Simulation summary

| Formula | Symmetry | System | measured | Functional | Result |
|---|---|---|---|---|---|
| orthorhombic Mg₂SiO₄(101)/hexagonal ZnO(10-10) heterostructure | - | - | - | r2SCAN+rVV10 with HSE06 band edges | valence band offset of Mg₂SiO₄ with respect to ZnO -0.920 eV; conduction band offset of Mg₂SiO₄ with respect to ZnO 3.34 eV |
| In7GaP8 | F-43m | at 600 K | - | r2SCAN+rVV10 | cutoff frequency for 50% of the phonon heat transport 49 cm-1; cutoff frequency for 90% of the phonon heat transport 88 cm-1 |
| Ca2MnN3 | P-1 | - | - | r²SCAN | n-type DOS effective mass 4.9 m_0; conduction band effective density of states Nc at 300 K 2.7e+20 per cm³; energy separation to the next conduction band of the same spin 0.09 eV; hole effective mass mp* 2.4 m_0; valence-band density-of-states effective mass 4.3 m_0; VB effective density of states at 300 K 2.2e+20 per cm³ |
| TaNbO₅ | No. 9 | evaluated at temperature T = 600 K | - | r²SCAN | κL along a 2.2 W/(m·K); κph ∥ b 1.8 W/(m·K); lattice thermal conductivity along the c axis 1.4 W/(m·K) |
| In2S5 | Cc | holes | - | HSE06 with spin–orbit coupling | S at carrier concentration 1e+18 cm⁻³ and T = 300 K 640 μV K⁻¹; S at carrier concentration 1e+19 cm⁻³ and T = 300 K 442 μV K⁻¹; S at carrier concentration 1e+20 cm⁻³ and T = 300 K 252 μV K⁻¹; S at carrier concentration 1e+21 cm⁻³ and T = 300 K 81 μV K⁻¹ |
| K₂BiMoO₄(PO₄) | No. 73 | - | - | r²SCAN | P–O nearest-neighbor distance 1.54 angstrom; Mo–O nearest-neighbor distance 1.75 angstrom; Bi–O nearest-neighbor distance 2.36 angstrom; K–O nearest-neighbor distance 2.68 angstrom |
| CaAl₂Se₄ | No. 97 | - | - | HSE06 | calculated Eg^dir 3.86 eV; calculated band gap including spin-orbit coupling 3.72 eV |
| LaPt₂Zn₅ | No. 71 | - | - | r²SCAN | Pt–Zn nearest-neighbor distance 2.50 angstrom; La–Pt nearest-neighbor distance 3.11 angstrom |
| La₆Al₂CO | No. 225 | - | - | r²SCAN | lanthanum 5d occupation number per atom 2.0; occupied La 5d band centre relative to EF -1.63 eV; lanthanum 4f occupation number per atom 0.2; occupied La 4f band centre relative to EF -1.78 eV; aluminum 3p occupation number per atom 2.3; occupied Al 3p band centre relative to EF -1.03 eV |
| Rb₃Pa₂Se₅Cl₂ | No. 139 | - | - | r2SCAN+rVV10 | total magnetic moment per atom 0.00 μB/atom |
| Ca₂Ni₁₂P₇ | No. 174 | - | - | r²SCAN | free-carrier plasma frequency 2.5 eV; vF,rms 0.21 ×10⁶ m/s; D(EF) including both spins 0.71 per eV per atom; dimensionless electron–phonon coupling (EPC) strength λ 0.51; electron–phonon transport coupling constant λtr 0.53; phonon energy ħω where cumulative λtr(ω) reaches λtr/2 17 meV |
| SrMg2F6 | P-31m | - | - | r²SCAN | K/G 2.20; P-wave velocity VP 5.91 km s⁻¹; transverse elastic wave velocity vt 3.14 km s⁻¹; mean sound velocity vm 3.51 km s⁻¹; characteristic Debye temperature Θ 438 K; κ_min 1.2 W/(m·K) |
| Pb₂MgPuO₆ | No. 14 | - | - | r2SCAN+U | mean Bader effective charge QB of Pb 1.39 e; mean Bader effective charge QB of Mg 1.77 e; mean Bader effective charge QB of Pu 2.63 e; mean Bader effective charge QB of O -1.20 e |
| LiAlSe2 | I-42d | - | LiAlSe2 (Pna21): band gap 3.6 eV (powder, optical band gap) | RS-DDH | calculated minimum direct energy gap 4.470 eV |
| Li₂Rh₂GeO₆ | No. 12 | - | - | r²SCAN | rhodium 4d occupation number per atom 7.3; VBM-referenced center of mass of the occupied Rh 4d partial DOS -2.33 eV; germanium 4s occupation number per atom 0.7; VBM-referenced center of mass of the occupied Ge 4s partial DOS -8.13 eV; germanium 4p occupation number per atom 0.9; VBM-referenced center of mass of the occupied Ge 4p partial DOS -6.25 eV |
| alumotantite (aluminum tantalate) | - | CB electrons | - | r2SCAN with spin–orbit coupling | maximum S²σ/τ at 300 K 13 ×10¹⁰ W/(m K² s); maximum S²σ/τ at 600 K 22 ×10¹⁰ W/(m K² s); maximum S²σ/τ at 900 K 27 ×10¹⁰ W/(m K² s) |
| LiSmP4O12 | C2/c | - | - | r²SCAN | lithium phonon band centre 398 cm-1; samarium phonon band centre 135 cm-1; phosphorus phonon band centre 644 cm-1; oxygen phonon band centre 533 cm-1 |
| bilayer with YOBr on top of MoO₃ | - | - | - | r2SCAN+rVV10 | interlayer adhesion energy 7.88 meV/Å²; interlayer distance 3.05 angstrom; interface dipole energy 0.0612 eV |
| HfVRh₄Zn₂ | No. 123 | - | - | r²SCAN | zinc 3d occupation number per atom 10; occupied Zn 3d band centre relative to EF -7.39 eV |
| Hg₄Ga₂Te₆IBr | No. 8 | - | - | r²SCAN | ion-clamped dielectric constant (r²SCAN) 8.92 |
| Na₂Ca₃US₆ | No. 12 | - | - | r²SCAN | hull distance 17 meV per atom; cohesion energy 4.71 eV per atom; density 3.59 g cm⁻³; energy of formation including the spin-orbit interaction -2.073 eV per atom |
| CaCu₉Sn₄ | No. 140 | - | - | r²SCAN | DOS at EF 0.19 per eV per atom |
| Ba₃ZrSn₂O₉ | No. 164 | - | - | r²SCAN | electron band mass 0.36 m_0 |
| iron vanadate | No. 12 | - | - | HSE06, on the structure from r2SCAN+U, of the electrons alone, at long wavelengths | refractive index n 2.359; birefringence Δn 0.286 |